Francium's first ionisation energy is 4.07 eV.

The measured first ionisation energy of erbium is 6.11 eV.